{"formula": "Na2MnN2", "sg": "Ibam, orthorhombic", "case": "double counting: following, bands: r2scan, kelvin: 600", "xc": "r2SCAN+DMFT at 600 K, paramagnetic", "paramagnet's gap by DMFT [eV]": 0.0, "mass enhancement by DMFT": 1.40, "electronic heat capacity coefficient γ by DMFT, per formula unit [mJ/(mol K²)]": 6.3, "paramagnet's largest lasting local moment along one axis by DMFT [μB]": 0.30, "largest instantaneous local moment along one axis by DMFT [μB]": 1.81}
{"formula": "ZrRh4Zn2Al", "sg": "P4/mmm, tetragonal", "xc": "r2SCAN", "field gradient Vzz (Al) [×10²¹ V/m²]": 0.10, "field gradient's asymmetry (Al)": 0.00, "quadrupole coupling size (Al) [MHz]": 0.368, "highest NQR line (Al) [MHz]": 0.110}
{"formula": "TaCoNi4", "sg": "P6/mmm, hexagonal", "xc": "r2SCAN", "mean spins with what they induce (Co) [μB]": 1.22}
{"formula": "CuPdPtSe4", "sg": "Imma, orthorhombic", "xc": "r2SCAN", "states at the Fermi level per eV per atom of its element (Cu 3d)": 0.13, "states at the Fermi level per eV per atom of its element (Pd 4d)": 0.73, "states at the Fermi level per eV per atom of its element (Pt 5d)": 0.40, "states at the Fermi level per eV per atom of its element (Se 4p)": 0.40}
{"formula": "CaZrIr2Al", "sg": "I-4m2, tetragonal", "xc": "r2SCAN", "unscreened plasma energy of free electrons [eV]": 3.45, "least unscreened plasma energy over polarisations [eV]": 3.35, "lowest plasmon [eV]": 14.37, "sunlight absorbed by an opaque piece [%]": 49, "daylight through a 10 nm film [%]": 28, "width of hyperbolic range [eV]": 0.00}
{"formula": "HfMoGa6", "sg": "P4/mmm, tetragonal", "xc": "r2SCAN", "magnetisation [T]": 0.026, "spin polarisation at Fermi level [%]": 30}
{"formula": "lithium bismuthate", "sg": "Pccn, orthorhombic", "experimental value": "band gap = 1.63 eV", "xc": "r2SCANh", "calculated band gap [eV]": 1.53}
{"formula": "BaPt2Bi2", "sg": "I4/mmm", "xc": "r2SCAN+rVV10", "quadrupole coupling size (Bi) [MHz]": 311, "highest NQR line (Bi) [MHz]": 51.9}
{"formula": "ordered Mg0.5Hg0.5SnP2", "sg": "I-4, tetragonal", "case": "magnesium-on-tin antisite (Mg_Sn), Wyckoff position 2d (0, 0.5, 0.75), growth conditions most favorable for the defect", "xc": "r2SCAN+rVV10 with HSE06 band edges", "remark": "further charges may be stable", "formation energy with Fermi level in mid gap [eV]": 1.67}
{"formula": "Tl3LaEr2Te6", "sg": "C2/m, monoclinic", "xc": "r2SCAN+rVV10", "distance to the next valence band [eV]": 0.88}
{"formula": "Na2B2O4(OH)4·6H2O", "sg": "P-1, triclinic", "experimental value": "volume = 8.69 Å³/atom (diffraction)", "xc": "r2SCAN+rVV10", "volume [Å³/atom]": 8.2}
{"formula": "monoclinic silver(II) oxide", "xc": "r2SCAN", "bulk modulus [GPa]": 76}
{"formula": "Ag3ScF6", "sg": "P6_322, hexagonal", "xc": "r2SCAN", "electrons per atom (filled shells, Ag 4d)": 9.9, "band centre from the valence band top (filled shells, Ag 4d) [eV]": -0.70, "electrons per atom (filled shells, Sc 3d)": 1.0, "band centre from the valence band top (filled shells, Sc 3d) [eV]": -4.21, "electrons per atom (filled shells, F 2p)": 5.7, "band centre from the valence band top (filled shells, F 2p) [eV]": -3.61}
{"formula": "Ti5ReOs4", "sg": "R-3m, rhombohedral", "xc": "r2SCAN", "volume [Å³/atom]": 14.7}
{"formula": "NaMgMnBr5", "sg": "C2/c, monoclinic", "xc": "r2SCAN+U+rVV10 shifted to the HSE06 gap", "refractive index at 589 nm (along a)": 1.82, "refractive index at 589 nm (along b)": 1.84, "refractive index at 589 nm (perpendicular to the ab plane)": 1.85}
{"formula": "Ag2ZrIn", "sg": "P4mm, tetragonal", "xc": "r2SCAN", "field gradient Vzz (Zr) [×10²¹ V/m²]": 4.53, "field gradient's asymmetry (Zr)": 0.00, "quadrupole coupling size (Zr) [MHz]": 19.3, "highest NQR line (Zr) [MHz]": 5.78, "field gradient Vzz (In) [×10²¹ V/m²]": -3.39, "field gradient's asymmetry (In)": 0.00}